rhombohedral MgCd₂Zn₃O₆ (space group R3)
functional: DFT-r2SCAN
lattice constant a: 5.815 Å
lattice constant c: 16.17 Å
density: 5.696 g/cm³
mean distance to the nearest neighbour: 1.996 Å

rhombohedral BiFeO3 (space group R3c), Sb substituting for Fe, 1 in 8
functional: DFT-r2SCAN
lattice constant a: 5.639 Å
lattice constant c: 13.89 Å
mean distance from the doped site to its 6 nearest neighbours: 1.996 Å
change in volume per atom: 2.390 %

Cu3Au-type Pt₃In
functional: DFT-r2SCAN
lattice constant a: 4.019 Å
lab value: a = 3.988 Å (diffraction)

orthorhombic PtSi, +2% uniaxial deformation along [001]
functional: DFT-r2SCAN
lattice constant a: 5.589 Å
lattice constant b: 3.583 Å
lattice constant c: 6.062 Å
density: 12.21 g/cm³
mean distance to the nearest neighbour: 2.419 Å
shortest distance from Si to its first shell of neighbours: 2.419 Å
lab value: PtSi (Pnma): a = 5.61, b = 3.6, c = 5.95 Å (powder, X-ray diffraction, on the paper's own axes); unstrained PtSi (orthorhombic, Pnma): density = 12.4 g/cm³ (298 K)

orthorhombic Au₂CuIn (space group Pmmn)
functional: DFT-r2SCAN
lattice constant a: 4.575 Å
lattice constant b: 5.793 Å
lattice constant c: 5.149 Å
density: 13.93 g/cm³
mean distance to the nearest neighbour: 2.781 Å
shortest distance from Au to another atom: 2.761 Å

rhombohedral Nb₇Ni (space group R-3m), +0.5% uniaxial deformation along [11-20]
functional: DFT-r2SCAN
lattice constant a: 9.247 Å
lattice constant c: 11.07 Å
density: 8.587 g/cm³
mean distance to the nearest neighbour: 2.744 Å
shortest distance from Nb to its first shell of neighbours: 2.676 Å
longest distance from Nb to its first shell of neighbours: 3.277 Å

Mg3PdAu5Zn3 (space group Imm2), +1% uniaxial strain along [100]
functional: DFT-r2SCAN
lattice constant a: 4.515 Å
lattice constant b: 13.47 Å
lattice constant c: 6.380 Å
density: 11.64 g/cm³
mean distance to the nearest neighbour: 2.720 Å
shortest distance from Pd to its first shell of neighbours: 2.700 Å

triclinic Cs₂PSe₅ (space group P-1)
functional: DFT-r2SCAN
lattice constant a: 7.499 Å
lattice constant b: 7.623 Å
lattice constant c: 10.33 Å